Computed values

hexagonal diamond silicon was studied in vdW-DF-cx, where its mean atomic volume equals 21 Å^3/atom. Measurements on Si (Fd-3m) find a volume of 20.02 Å³/atom (298 K, diffraction). BaNF (C2/m) was studied in PBEsol with the coupling to phonons, where its electronic specific heat coefficient γ equals 2.23 mJ/(mol K²). Within r2SCAN meta-GGA, PtCdSi (Pnma) is found to have an integrated solar absorptance A_sol of an optically flat surface of 26 %, a localized surface plasmon resonance quality factor −ε_1/ε_2 at 633 nm of 1.88, an optical reflectivity at a wavelength of 633 nm of 80 % and a visible light transmission (VLT) at 10 nm film thickness of 49 %. Within an independent-particle absorption spectrum (r2SCAN+rVV10, shifted to HSE06's gap), Cs2PdS2 (Immm) is found to have a 589 nm birefringence of 0.760, a real part of the complex refractive index at 589 nm of 2.49 and a computed blueshift of the optical absorption onset from the electronic band gap of 0.67 eV. B2O3 (I-43d) was studied in r2SCAN meta-GGA (remark: without LO-TO splitting), where its top zone-centre optical mode equals 1380 cm⁻¹. Cs4Au2BiP (Amm2) was studied in r2SCAN+rVV10, where its net magnetic moment μ equals 0.0 μ_B/atom. CuBe4 (P-3m1) was studied in r2SCAN meta-GGA, where its mean atomic volume equals 9 Å^3/atom. Within r2SCAN meta-GGA, AcTaO4 (Cmc21) (no spin) is found to have a computed energy band gap of 3.8 eV.